DFT results

CaBa<sub>8</sub> (space group I4/mmm, no. 139) / DFT-r2SCAN / density: 3.28 g cm⁻³
PdNb<sub>2</sub>Ta (space group Cmmm, no. 65) / DFT-r2SCAN / interband imaginary permittivity ε″ at 0.5 eV: 70 / interband imaginary permittivity ε″ at 0.75 eV: 67 / interband imaginary permittivity ε″ at 1 eV: 58 / interband imaginary permittivity ε″ at 1.25 eV: 46 / interband imaginary permittivity ε″ at 1.5 eV: 37 / interband imaginary permittivity ε″ at 2 eV: 28
TiNiY<sub>2</sub>O<sub>6</sub> (space group P2<sub>1</sub>/c, no. 14), T/K = 300 / r2SCAN+U / phonon frequency below which 50% of the heat is carried: 63 cm⁻¹ / phonon frequency below which 90% of the heat is carried: 203 cm⁻¹
CoB (space group Pnma, no. 62) / DFT-r2SCAN (remark: may be too low, without LO-TO splitting) / frequency of the highest phonon mode: 789 cm⁻¹
Pt<sub>3</sub>ScLu<sub>2</sub>Li<sub>3</sub>Ge<sub>3</sub> (space group Imm2, no. 44) / PET-OMAD-S (machine-learned potential) (remark: without LO-TO splitting) / ω<sub>max</sub>(Γ): 380 cm⁻¹
TmEr<sub>2</sub>K<sub>3</sub>O<sub>6</sub> (space group C2/m, no. 12) / DFT-r2SCAN / average net Bader charge per K atom: 0.81 e / average net Bader charge per Er atom: 2.12 e / average net Bader charge per Tm atom: 2.13 e / average net Bader charge per O atom: -1.47 e
Zn<sub>9</sub>Pt<sub>2</sub>Ba (space group I4<sub>1</sub>/amd, no. 141) / DFT-r2SCAN / formation energy from the elements: -0.42 eV/atom
LiPoO<sub>2</sub>Br(001) (space group P2<sub>1</sub>/m, no. 11), 21.5 Å thick film / r2SCAN+D3(BJ)-ATM / surface ionization energy: 6.00 eV
Al<sub>4</sub>Hf<sub>2</sub>C<sub>5</sub>(0001) (space group R-3m, no. 166), Al-terminated, with C beneath / DFT-r2SCAN / surface energy γ: 1.17 J/m^2
TiRu3Al5 (space group Imm2), at 10 GPa / DFT-PBEsol / cell volume per atom: 15.6 Å3/atom
Sc<sub>3</sub>Cu<sub>2</sub>AgSe<sub>6</sub> (space group P2/m, no. 10) / DFT-r2SCAN / magnetization M: 0.00 μB per atom
MoW<sub>2</sub>Se<sub>4</sub>S<sub>2</sub> (space group P3m1, no. 156) / r2SCAN+rVV10 / m<sub>e</sub>* in the ab plane: 0.41 m₀
In<sub>2</sub>MnSeS<sub>3</sub> (space group P1, no. 1), T/K = 600 / r2SCAN+rVV10 / phonon thermal conductivity: 2.4 W/(m K) / κ<sub>L</sub> (isotopically pure): 2.4 W/(m K) / lattice thermal conductivity at a crystallite size of 100 nm: 1.6 W/(m K) / lattice component of thermal diffusivity: 1.5 mm²/s / constant-volume volumetric heat capacity ρc_v: 1.60 MJ/(m³ K) / C<sub>v</sub>-weighted anharmonic phonon linewidth as % of frequency: 3.4
TlCeC<sub>2</sub>O<sub>6</sub> (space group C2/c, no. 15) / r2SCAN+U / conduction-band effective mass: 38.00 m₀
Gd2WO6 (space group P212121) / DFT-r2SCAN / formation energy from the elements: -3.24 eV/atom; vs experiment: Gd2WO6 (C2/c): formation enthalpy = -2824 kJ/mol
NiInF6 (space group P-1) / r2SCAN+U / elastic constant C<sub>11</sub>: 61.4 GPa / elastic constant C<sub>12</sub>: 5.0 GPa / elastic constant C<sub>13</sub>: 29.9 GPa / elastic constant C<sub>22</sub>: 68.1 GPa / elastic constant C<sub>23</sub>: 41.3 GPa / elastic constant C<sub>33</sub>: 102 GPa
NiLaKN<sub>2</sub> (space group Pnma, no. 62) / DFT-r2SCAN / magnetization M: 0.00 μB per atom
IrO2 (space group Pa-3) / DFT-HSE06 / cell volume per atom: 9.5 Å3/atom; vs experiment: IrO2 (P42/mnm): volume = 10.68 Å³/atom (diffraction)
FeRh3Ga4 (space group P4/mmm) / r2SCAN with spin–orbit coupling / MCA constant: 0.25 MJ/m³ / MAE: 0.17 meV per magnetic atom
Zn4Ga (space group C2/m) / DFT-r2SCAN / width of the hyperbolic frequency range: 0.00 eV / mean interband ε″ (800–2500 nm): 29
CrOBrCl3 (space group P1) / DFT-HSE06 (remark: doubtful: a missing or small moment may come from starting with too little spin, or none) / computed band gap: 0.52 eV
TlYLi<sub>2</sub> (space group Fm-3m, no. 225) / DFT-r2SCAN / Li–Tl nearest-neighbor distance: 2.95 Å / Li–Y nearest-neighbor distance: 2.95 Å
Y<sub>2</sub>CBr<sub>2</sub> (space group R-3m, no. 166) / r2SCAN+rVV10 / Pugh's ratio B/G: 1.65 / longitudinal sound velocity: 3.86 km/s / transverse sound velocity: 2.24 km/s / mean sound velocity v<sub>m</sub>: 2.48 km/s / characteristic Debye temperature Θ: 257 K / glass limit of κ<sub>lat</sub>: 0.56 W/(m K)
Mo2N (space group I41/amd), +0.8% uniaxial strain along [110] / DFT-PBEsol / cell volume per atom: 11.8 Å3/atom; vs experiment: unstrained Mo2N (I41/amd): volume = 11.76 Å³/atom (diffraction)